Q: What does r2SCAN give for 1H-CaAlSi ((0001) in-plane biaxial strain of +1%)?
A: The lowest Γ-point phonon frequency excluding acoustic modes (imaginary reported as negative) is 121.9 cm-1.

Q: What does PET-OMat-S (machine-learned potential) give for body-centered cubic niobium (under 15 GPa pressure)?
A: The mean atomic volume is 17.0 Å³/atom.
As measured, Nb (Im-3m) at ambient pressure has a volume of 17.98 Å³/atom (diffraction).

Q: What does PBE give for orthorhombic SrCaTi₂O₆ (Cmmm, no. 65)?
A: The directionally averaged hole effective mass (harmonic mean) is 1.165 m_e.

Q: What does DD-r²SCANH with spin-orbit coupling give for Hf3GeO8 (I-42m)?
A: The calculated electronic band gap is 7.23 eV.

Q: What does r²SCAN+U+rVV10 with independent particles and r²SCAN+U+rVV10's gap give for orthorhombic W₂O₅Cl₂ (Cmm2, no. 35) (gap: own, wavelength: 589, thickness: 500)?
A: The electronic contribution to the relative permittivity at the independent-particle level is 5.41.

Task: estimate the r2SCAN result for GaHf2NbO8 (I-4).
Answer: ρ_calc 8.37 g/cm3, E_compound − E_competing phases 12 meV/atom and cohesive energy per atom 6.90 eV per atom

Q: What does HSE06 give for 1T-zirconium disulfide (P3̄m1, no. 164)?
A: The calculated minimum direct energy gap is 2.36 eV.

Q: What does r2SCAN give for hexagonal ThAl₂ (P6/mmm, no. 191)?
A: The B_0 is 91 GPa.

Q: What does PBEsol, at 300 K with vibrations give for tetragonal MgPd₆BBi (P4₂/mmc, no. 131)?
A: The atomic volume at 300 K with phonon contributions (PBEsol) is 15.34 Å³/atom.

Task: estimate the PBE result for TiBH (P63/mmc).
Answer: ρ_calc 4.19 g/cm3, E_compound − E_competing phases 15 meV/atom, cohesive energy per atom 5.36 eV per atom and N(E_F) 0.18 per eV per atom

Q: What does GFN1-xTB (tight binding) give for cubic boron phosphide (under uniaxial strain of +2.4% in the [001] direction, other dimensions fixed)?
A: The calculated electronic band gap is 1.97 eV.
In experiments on unstrained BP (F-43m), the band gap is 2.0 eV (298 K).

Task: estimate the r2SCAN result for monoclinic Ca₂Hf₃O₈ (C2/m, no. 12).
Answer: formation energy per atom -3.63 eV per atom

Q: What does r²SCAN+U give for Li3Ni5FeO9 (C2/m)?
A: The formation energy per atom is -1.50 eV per atom.

Task: estimate the r²SCANh result for orthorhombic Sr₃SnH₂ (Cmcm, no. 63).
Answer: calculated minimum direct energy gap 0.80 eV, ρ_calc 3.92 g/cm3 and E_compound − E_competing phases 1 meV/atom

Task: estimate the r2SCAN result for Ta4AlC3 (P63/mmc).
Answer: magnetic moment 0.00 Bohr magnetons per atom

Task: estimate the PBEsol result for MgCu2-type ZrW₂ ((110) in-plane biaxial strain of -1%).
Answer: λ_ep 0.218 and electron mean free path at 300 K 14.19 nm

Q: What does PBEsol give for Pb3NBi (Pm-3m)?
A: The mean atomic volume is 25.4 Å³/atom.

Task: estimate the r2SCAN result for cubic MgTiRh₂ (Fm3̄m, no. 225).
Answer: mean atomic volume 14.5 Å³/atom

Task: estimate the phonons alone in r²SCAN, at 300 K result for CsCl-type LuCd (Pm3̄m, no. 221).
Answer: electron λ_mfp (300 K, r2SCAN) 8.0 nm

Q: What does HSE06 give for HgC2N3 (P-1)?
A: The calculated minimum direct energy gap is 4.19 eV.

Task: estimate the rev-vdW-DF2 result for beta-InSe (P63/mmc).
Answer: formation energy per atom -0.48 eV per atom
When InSe (phase not stated) is measured, the formation enthalpy is -28 kcal/mol, or -0.607 eV/atom (298 K).

Q: What does LDA give for the (110) surface plane of tetragonal Co₂GaAl (P4/mmm, no. 123) (film 10.1 angstroms in thickness) (remark: doubtful: it includes the strain energy of another functional's geometry)?
A: The surface energy γ is 2.24 J m-2.

Q: What does LDA (VWN) give for hexagonal boron nitride (P6̄m2, no. 187) (remark: doubtful)?
A: The directionally averaged hole effective mass (harmonic mean) is 0.890 m_e.

Task: estimate the r²SCAN+rVV10 result for orthorhombic Hf₃N₂O₃ (Cmcm, no. 63).
Answer: formation energy per atom -3.00 eV per atom